Simulation summary

HSE06 hybrid DFT predicts that the (013) face of ZrCu2F8 [I222] (top layer F, then F and F, from the bulk band edges) has a surface electron affinity χ of 5.32 eV.
r2SCAN meta-GGA predicts that niobium monoboride [Pnma] has a partial DOS of Nb 4d states at EF per eV and Nb atom of 0.35 and a partial DOS of B 2p states at EF per eV and B atom of 0.046.
r2SCAN+U predicts that UKCs2Br6 [Fm-3m] has a μ0M of 0.081 T.
SOGGA predicts that SnZn2Mg3 [P4/mmm] has a DOS near EF (about ±0.2 eV) of 0.372 states/eV per atom.
r2SCAN+rVV10 with HSE06 band edges predicts that the SnO (001) [P4/nmm]/Cu2ZnSiTe4 (001) [I-42m] interface has a valence band offset ΔEv (positive if lower in Cu2ZnSiTe4) of -0.239 eV and a conduction band offset ΔEc (positive if lower in Cu2ZnSiTe4) of -0.875 eV.
GAM gives AlCdLiTe3 [Cm] (remark: without LO-TO splitting) an ω_max(Γ) of 308 cm-1.
TPSS gives Bi2SrS4 [Cmcm] an absorption edge at α = 10 μm⁻¹ of 2.089 eV, a reflectance R at λ = 589 nm of 40.89 %, an index of refraction at 589 nm of 4.489, an extinction coefficient κ (λ = 589 nm) of 0.500, an index of refraction at 193 nm of 1.375 and an extinction coefficient κ (λ = 193 nm) of 1.480.
GGA-PBEsol gives In2La5K2Te6 [P-3m1] a K0 of 37 GPa.
r2SCAN meta-GGA predicts that ZnAu2Ag9 [P4/mmm] has an interband contribution to ε2 at 0.5 eV of 100, an interband contribution to ε2 at 0.75 eV of 31, an interband contribution to ε2 at 1 eV of 12, an interband contribution to ε2 at 1.25 eV of 5.7, an interband contribution to ε2 at 1.5 eV of 3.3 and an interband contribution to ε2 at 2 eV of 1.6.
r2SCAN meta-GGA predicts that CdAg2SiSeS3 [Cm] has a lattice vibrational free energy at 50 K of 34 meV/atom, a lattice vibrational free energy at 100 K of 28 meV/atom, a lattice vibrational free energy at 200 K of 4 meV/atom, a lattice vibrational free energy at 298 K of -29 meV/atom, a lattice vibrational free energy at 600 K of -173 meV/atom and a lattice vibrational free energy at 1000 K of -422 meV/atom.
r2SCAN meta-GGA gives Ti5Ru [P4/mmm] a net spin moment of 0.00 μB/atom.
DFT-LDA predicts that γ-nickel (+1.5% biaxial strain in the (110) plane, other dimensions held) has a DOS near EF (about ±0.2 eV) of 1.703 states/eV per atom, a mean magnitude of the group velocity on the Fermi surface of 2.793 10⁵ m/s, a spin polarisation near the Fermi level of -79.21 %, a maximum site-projected spin moment of 0.613 Bohr magnetons, a magnetocrystalline anisotropy energy (positive for an easy axis) of 0.016 meV/atom and a MCA energy density (+ easy axis, − easy plane) of 0.253 MJ/m³. When unstrained Ni (Fm-3m) is measured, the ordered moment is 0.62 μB (for Ni, neutron scattering). When unstrained Ni (fcc, Fm-3m) is measured, the magnetic anisotropy constant is -0.0057 MJ/m³ (single crystal, 298 K, cubic K1).
r2SCAN+rVV10 predicts that Sr4SiBi4 [P-43n] has a formation energy from the elements of -0.85 eV atom⁻¹.
r2SCAN+U shifted to the HSE06 gap predicts that CeNa2CsBr6 [R3] has a static refractive index n(0) of 1.62, a high-frequency dielectric constant of 2.62, an index of refraction at 589 nm of 1.64, a double refraction at long wavelengths of 0.000, a birefringence value (Δn) at λ = 589 nm of 0.000 and an Abbe number of 50.
r2SCAN meta-GGA predicts that Ag2Au2Sn [P4/mbm] has a ⟨q_Bader⟩(Ag) of 0.18 e, a ⟨q_Bader⟩(Au) of -0.44 e and a ⟨q_Bader⟩(Sn) of 0.51 e.
PBEsol+U gives CuNb2O6 [Pbcn] a highest polar LO phonon frequency of 901 cm-1.
r2SCAN+U predicts that the (001) surface of Na2Ni(SeO4)2·2H2O [P-1] (ending in O2H over H) has a mean in-plane tensile surface stress of 0.5 N/m.
r2SCAN meta-GGA gives InAuMg6 [P-6m2] a plasma energy ħω_p of 5.55 eV, an rms Fermi velocity ⟨v_F²⟩^(1/2) of 8.79 ×10⁵ m/s, a ρλ of 14.8 ×10⁻¹⁶ Ω m², a smallest intraband plasma frequency of 5.44 eV, a maximum plasma energy ħω_p of 5.61 eV and a best-axis ρλ of 14.6 ×10⁻¹⁶ Ω m².
r2SCAN meta-GGA predicts that Hf2ScSi2 [P4/mbm] has a d ln M/d ln V of -0.31 and a bulk modulus B of 131 GPa.
r2SCAN+rVV10 gives a-Ge15Se7Te78 (remark: a learned potential made the glass) a mass density of 5.46 g/cm^3.
r2SCAN meta-GGA predicts that TaMgN2 [I4_1/amd] has an average phonon frequency of the Mg atoms of 353 cm-1, an average phonon frequency of the Ta atoms of 137 cm-1 and an average phonon frequency of the N atoms of 533 cm-1.
r2SCAN meta-GGA predicts that SnHf3 [I4/mmm] has a calculated electronic band gap Eg with SOC included of 0.00 eV.
r2SCAN meta-GGA predicts that the (10-10) face of C14 Co2Ta (top layer Ta2Co, then 2 Co) has a workfunction of 4.24 eV.
GGA-PBEsol predicts that Ti2HgN [P63/mmc] has a G-modulus of 89 GPa and a Young's modulus of 226 GPa.